Computed values

[r²SCAN] La5Pb3S [P63/mcm]: cell volume per atom = 32 A^3/atom
[MACE-MPA-0 (machine-learned potential)] AgAu₃In₄Sn₄ intermetallic [P4̄3m]: B0 = 58 GPa
[r²SCAN] (010)-oriented BiFeOTe₂ surface [P1], top layer O, then 2 Bi: work function Φ = 4.0 eV
[MACE-MPA-0 (machine-learned potential)] hafnium zirconium nickel silicide HfZrNi₂Si₄ [P4mm]: B0 = 135 GPa
[r²SCAN] copper manganese chromium selenide CuMnCr₄Se₈ [F4̄3m], at a temperature of 300 K (remark: metallic, and in good metals electrons carry most of the heat; the lattice part leaves out scattering by electrons, so may be too high): lattice thermal conductivity = 9.4 W/(m K), lattice thermal conductivity κ_pure of isotopically pure material = 9.6 W/(m K), lattice thermal conductivity of a polycrystal with 100 nm grains = 4.4 W/(m K), thermal diffusivity due to phonons = 5.0 mm²/s, CV per unit volume = 1.87 MJ/(m³ K), heat-capacity-weighted mean anharmonic linewidth relative to frequency (%) = 0.70
[r2SCAN with HSE06 band edges] Bi₁₄O₁₆(SeO₄)₅ [C2], O self-interstitial (Oᵢ) (remark: further charges may be stable): (0/+1) donor level above the valence band = 0.98 eV, (0/+1) donor level below the conduction band = 2.88 eV, (-2/0) transition level above the valence band = 1.52 eV, (-2/0) transition level below the conduction band = 2.34 eV
[PET-OMAD-S (machine-learned potential)] Sc₂O₂S [P3̄m1]: B0 = 143 GPa
[r²SCAN] LaY3Cu4 [P4/mmm]: reflectance at 450 nm = 34 %, reflectance at 550 nm = 42 %, reflectance at 633 nm = 47 %, reflectance at 650 nm = 50 %
[HSE06 + SOC] ZnSnAsP [R3m], electrons as charge carriers: (PF/τ)_max (300 K, abs(S) ≥ 100 μV/K) = 1.1 ×10¹⁰ W/(m K² s)
[r²SCAN] L21 Co₂TiGa: root-mean-square displacement of Co along one axis at 298 K = 0.063 Å, root-mean-square displacement of Ti along one axis at 298 K = 0.059 Å, root-mean-square displacement of Ga along one axis at 298 K = 0.063 Å
[HSE] cesium sodium titanium bromide CsNaTiBr₆ [P312]: calculated E_gap = 3.0 eV
[PBE0] Pb₂Ti₄O₉F₂ [C2/m], (010) biaxial strain, ε∥ = +2%, ε⊥ = 0: calculated E_gap = 4.5 eV; vs measured: unstrained Pb2Ti4O9F2 (C2/m): band gap 3.0 eV (powder, UV-visible diffuse reflectance)